Calculated properties

Within r²SCAN, RhPtGaAl intermetallic [P4mm] is found to have an imaginary part of the interband dielectric function at 0.5 eV of 51, an imaginary part of the interband dielectric function at 0.75 eV of 45, an imaginary part of the interband dielectric function at 1 eV of 19, an imaginary part of the interband dielectric function at 1.25 eV of 12, an imaginary part of the interband dielectric function at 1.5 eV of 12 and an imaginary part of the interband dielectric function at 2 eV of 8.3.
Within r²SCAN, La3Rh2PtIn3 [P-62m] is found to have a spectral position of the reflectivity minimum of 690 nm and a R at the reflectance dip of 49 %.
Within r²SCAN, SrAg₃Al₃ intermetallic [P2₁/m] is found to have a ρ × λ (worst axis) of 31.7 ×10⁻¹⁶ Ω m².
Within r²SCAN, La2SnSi2 [Cmmm] is found to have an imaginary part of the interband dielectric function at 0.5 eV of 36, an imaginary part of the interband dielectric function at 0.75 eV of 30, an imaginary part of the interband dielectric function at 1 eV of 28, an imaginary part of the interband dielectric function at 1.25 eV of 26, an imaginary part of the interband dielectric function at 1.5 eV of 27 and an imaginary part of the interband dielectric function at 2 eV of 25.
Ta₄W₃ intermetallic [Cm] was studied in r²SCAN, where its ΔHf equals -0.08 eV per atom.
Within r²SCAN, lutetium tantalum oxide (LuTa₇O₁₉) [P-6c2] is found to have a max. thickness-shear k² of 0.1 %, a largest effective transverse piezoelectric coefficient of a clamped film of 0.11 C m⁻² and a maximum harvesting FOM (e31,f)²/(ε_0ε_r) of 0.05 GPa.
Within optB88-vdW, ordered Hf₀.₂₅Zr₀.₇₅Cl₂ [Cm] (remark: doubtful) is found to have an orientationally averaged effective hole mass (harmonic average) of 0.675 m_e.
Within r²SCAN, barium copper chromium arsenide (BaCuCrAs₂) [I-4m2] (spins parallel) is found to have a V/N of 22.1 Å3/atom.
Within rVV10, C₁₀H₄N₂S₂ [P2₁/c] is found to have a V/N of 12.2 Å3/atom. In experiments on it, the volume is 12.86 Å³/atom (293 K, diffraction).
Within r²SCAN, calcium copper fluoride (CaCuF₄) [Cmc2₁] is found to have a m*h,∥c of 16 m_e.
Within r²SCAN, TmAgSe2 [P212121] (remark: signs depend on the cell's orientation) is found to have a piezoelectric charge coefficient d14 of -0.2 pC/N, a piezoelectric charge coefficient d25 of -1.9 pC/N and a piezoelectric charge coefficient d36 of -6.0 pC/N.
scandium cobalt nickel boride (Sc₂Co₅NiB₂) [P4/mbm] was studied in r²SCAN, where its total magnetic moment per atom equals 0.29 μB/atom.
PaBr₂Cl₂ [Cmmm] was studied in r2SCAN+rVV10, where its nearest-neighbour Pa–Cl distance equals 2.54 angstrom and its nearest-neighbour Pa–Br distance equals 2.88 angstrom.
Within PET-OMat-S+D3(BJ) (machine-learned potential), Mg₂NBr [R-3m] is found to have a lowest zone-centre optic mode frequency (negative when imaginary) of 84.26 1/cm, a mean phonon thermal conductivity κph at a temperature of 300 K of 8.153 W/m-K, a lattice thermal conductivity perpendicular to the c axis at 300 K of 9.723 W/m-K, a lattice thermal conductivity in the c direction at 300 K of 5.011 W/m-K and an average κL at 300 K (isotopically pure) of 8.350 W/m-K.
Within HSE06, CeCr(PO₄)₂ [P-3] is found to have a calculated band gap Eg of 4.72 eV.
An Alᵢ center in zinc aluminum sulfide (ZnAl₂S₄) [Fd-3m] was studied in HSE06, where its ε(0/−1) − Ev equals 3.06 eV and its Ec − ε(0/−1) equals 0.37 eV.